| Formula | Symmetry | Case | Functional | Remark | Result | observed |
|---|---|---|---|---|---|---|
| Bi3O2S3 | I4/mmm | bismuth monovacancy, site 4e at 0 0 0.21, in the growth that favours it most | r2SCAN+rVV10 with HSE06 band edges | further charges may be stable | defect formation energy at the valence band maximum (q = -3) 2.09 eV | - |
| ordered Hf0.5Ti0.5Nb4 | Cmmm | - | DFT-r2SCAN | - | density of states within about 0.4 eV of the Fermi energy 1.426 states/eV per atom; maximum phonon frequency at Γ (simulation cell) 217.5 cm^-1; mixing energy relative to TiNb4 and HfNb4 in the Fmmm structure 1.031 meV per atom | - |
| MoF5 | Pbcm | - | r2SCAN+U+rVV10 | - | vibrational free energy F_vib at T = 50 K 56 meV per atom; vibrational free energy F_vib at T = 100 K 53 meV per atom; vibrational free energy F_vib at T = 200 K 37 meV per atom; vibrational free energy F_vib at T = 298 K 12 meV per atom; vibrational free energy F_vib at T = 600 K -99 meV per atom; vibrational free energy F_vib at T = 1000 K -304 meV per atom | - |
| BaReH9 | Cmcm | - | DFT-r2SCAN | - | maximum phonon frequency 2138 cm^-1; highest zone-center longitudinal optical phonon frequency 2137 cm^-1; centroid of the phonon DOS 966 cm^-1; θD (from mean phonon frequency) 1854 K; width of the largest phonon bandgap 786 cm^-1; zero-point energy (ZPE) 179.7 meV per atom | - |
| Zr2N2O | Immm | under +3% of biaxial strain in the (100) plane (on the ordered crystal's own axes) | DFT-PBEsol | - | cell parameter a 3.831 Å; b-axis lattice constant 4.112 Å; cell parameter along the c axis 11.35 Å | - |
| Rb3CrSe4 | Pnma | (101) facet | r2SCAN+rVV10 | - | work function 3.1 eV | - |
| Sr4MgFe3O12 | Im-3m | - | DFT-HSE06 | - | theoretical band gap in one spin channel 2.18 eV | - |
| Sc2SSe2 | C2/m | - | DFT-r2SCAN | without LO-TO splitting | highest-frequency Γ mode without LO–TO splitting 323 cm^-1 | - |
| SrCu2O2 | I4_1/amd | -1% uniaxial strain along [001] | PBEsol+D3 | - | theoretical minimum direct band gap 1.615 eV | unstrained SrCu2O2 (tetragonal, I41/amd): band gap = 3.3 eV (direct) |
| rock-salt SrO | Fm-3m | - | DFT-r2SCAN | - | average volume per atom 17 A^3/atom | volume = 14.99 Å³/atom (diffraction) |
| LaPd2Ga | Pnma | neutral Ga vacancy | DFT-r2SCAN | - | ΔM_tot per vacancy 0.00 Bohr magnetons | - |
| K2Re3S6 | C2/c | - | r2SCAN shifted to the HSE06 gap | - | theoretical onset–gap separation (E_onset − E_gap) 0.22 eV; absorption threshold for vertical transitions at α = 10 μm⁻¹ 2.81 eV; linear absorption coefficient (direct transitions, 589 nm) 0.00 per μm; ideal PCE at 0.5 μm absorber thickness (direct transitions only) 12.7 % | - |
| Na2Hf2O5 | C2/m | - | DFT-r2SCAN | - | average volume per atom 16 A^3/atom | - |
| TiAg2Au | I4/mmm | - | WC | - | average volume per atom 17 A^3/atom | - |
| SrCaRu4P4 | Cmmm | - | DFT (LDA) | - | transverse sound velocity vt of the polycrystalline aggregate 3.499 km/s; ΘD (elastic) 455.5 K | - |
| TaCrGaC | P-3m1 | (11-20) facet, 4.5 Å film | DFT-r2SCAN | doubtful: the cell's symmetry or starting geometry may have kept it from a lower structure | maximum site-projected spin moment 1.795 Bohr magnetons | - |